Simulation summary

DFT (r2SCAN) gives zirconium-site molybdenum (next to 2 In and 10 Zr) in Zr₅In (space group No. 189) (1 in 30) a density of states within about 0.4 eV of the Fermi level of 0.932 states/eV per atom.
HSE06 + SOC gives conduction electrons in BaPtF₆ (barium hexafluoroplatinate) (space group No. 166) a Seebeck coefficient at 600 K (doping 1e+18 per cm³) of -830 μV/K, a Seebeck coefficient at 600 K (doping 1e+19 per cm³) of -632 μV/K, a Seebeck coefficient at 600 K (doping 1e+20 per cm³) of -434 μV/K and a Seebeck coefficient at 600 K (doping 1e+21 per cm³) of -243 μV/K.
r²SCAN+rVV10 predicts that C15H13BrN2 (space group P-1) has a formation energy of -0.02 eV per atom.
r²SCAN with HSE06 band edges predicts that barium-site potassium in Ba₂Ge (space group No. 62) (site 4c at 0.02 0.25 0.17) has a transition level above valence band (0/-1) of 0.01 eV and a transition level below conduction band (0/-1) of 0.31 eV.
DFT (r2SCAN) predicts that Ca2Ag5Al5 (space group Pmmm) has a resistivity times mean free path along worst axis of 19.1 ×10⁻¹⁶ Ω m².
DFT (r2SCAN) predicts that Ac₂Al₃Si (space group No. 25) has a wavelength (dip in reflectance) of 530 nm and a reflectance (dip in reflectance) of 46 %.
DFT (r2SCAN) gives Ca2Ni4AlGe3 (space group P-4m2) a states at the Fermi level per eV per atom of its element (Ca 3d) of 0.42, a states at the Fermi level per eV per atom of its element (Ni 3d) of 0.67, a states at the Fermi level per eV per atom of its element (Al 3p) of 0.46, a states at the Fermi level per eV per atom of its element (Ge 4s) of 0.042 and a states at the Fermi level per eV per atom of its element (Ge 4p) of 0.50.
r²SCAN+rVV10 predicts that BaSr3Sb2O (space group I4mm) has a formation energy of -1.86 eV per atom.
DFT (r2SCAN) predicts that Y₂Cu₄AgGa₃ (space group No. 115) has a bulk modulus of 102 GPa.
DFT (r2SCAN) predicts that PrCo₂B₂ (space group No. 139) has a colour CIELAB (L*) of 76, a colour CIELAB (a*) of -1, a colour CIELAB (b*) of 10 and a colour CIELAB (C*) of 10.
As measured, SrGeO3 (C2/c) has a band gap of 5.2 eV (optical transmission). hybrid DFT (HSE06) gives pseudowollastonite-type strontium germanate (space group No. 15) a computed band gap of 5.31 eV.
r²SCAN + SOC predicts that holes in SrTa₂V₂O₁₁ (space group No. 8) has a Seebeck coefficient at 900 K (doping 1e+18 per cm³) of 823 μV/K, a Seebeck coefficient at 900 K (doping 1e+19 per cm³) of 625 μV/K, a Seebeck coefficient at 900 K (doping 1e+20 per cm³) of 427 μV/K and a Seebeck coefficient at 900 K (doping 1e+21 per cm³) of 235 μV/K.
DFT (r2SCAN) gives NaGdPdO₃ (space group No. 12) a magnetic moment of 0.00 μB per atom.
DFT (r2SCAN) gives ordered Sr₀.₅Ca₀.₅O₂ (space group No. 5) a mean on site force constant (Sr) of 147 N/m, a mean on site force constant (Ca) of 129 N/m and a mean on site force constant (O) of 182 N/m.
r²SCAN+SOC gives RhPtSi (space group No. 216) a density of states within about 0.2 eV of the Fermi level of 0.321 states/eV per atom.
hybrid DFT (HSE06) gives BaSrF4 (space group I41/amd) a computed band gap of 8.76 eV.
r²SCAN+D3(BJ) gives rhombohedral boron monosulfide a lowest optical phonon at the zone centre (negative if imaginary) of 212.3 cm⁻¹, a mean lattice thermal conductivity at 300 K of 153.2 W/(m K), a lattice thermal conductivity across the c axis at 300 K of 226.5 W/(m K), a lattice thermal conductivity along the c axis at 300 K of 6.473 W/(m K) and a mean lattice thermal conductivity at 300 K with a single isotope of each element of 170.8 W/(m K).
DFT (r2SCAN) predicts that Y₂MgGe₂ (space group No. 127) has a magnetic moment of 0.00 μB per atom.
r²SCAN+rVV10 predicts that (Ta₂O₅)₀.₁₈₃(HfO₂)₀.₃₃₁(TiO₂)₀.₂₄₉(GeO₂)₀.₂₃₇ glass (remark: a learned potential made the glass; this method failed its lab check; its conductivities tend to be low) has a Allen-Feldman thermal conductivity at 300 K of 0.700 W/(m K) and a thermal diffusivity at 300 K of 0.305 mm²/s.
r²SCAN+U gives LiMnGe₂O₆ (space group No. 15) an electrons per atom (filled shells, O 2p) of 5.1 and a band centre from the valence band top (filled shells, O 2p) of -3.26 eV.
DFT (r2SCAN) gives Ta₅W₃ (space group No. 65) a unscreened plasma energy of free electrons of 7.23 eV, a least unscreened plasma energy over polarisations of 6.88 eV, a lowest plasmon of 23.66 eV, a plasmonic quality −ε1/ε2 at 633 nm of 0.10, a sunlight absorbed by an opaque piece of 35 % and a daylight through a 10 nm film of 28 %.
r²SCAN+rVV10 gives C₅H₄N₂O₅Pb (space group No. 14) a nearest neighbours (O–H) of 0.98 Å, a nearest neighbours (N–H) of 1.03 Å, a nearest neighbours (C–H) of 1.09 Å, a nearest neighbours (C–O) of 1.25 Å, a nearest neighbours (C–N) of 1.33 Å and a nearest neighbours (C–C) of 1.39 Å.
DFT (r2SCAN) gives HfZr₂Au (space group No. 123) a permittivity at 633 nm (ε1) of -6.4 and a permittivity at 633 nm (ε2) of 31.
r²SCAN+rVV10 predicts that CsKThBr6 (space group P-31c) has a field gradient Vzz (Cs) of 2.89 ×10²¹ V/m², a field gradient's asymmetry (Cs) of 0.00, a quadrupole coupling size (Cs) of 0.239 MHz, a highest NQR line (Cs) of 0.051 MHz, a field gradient Vzz (K) of 0.57 ×10²¹ V/m² and a field gradient's asymmetry (K) of 0.00.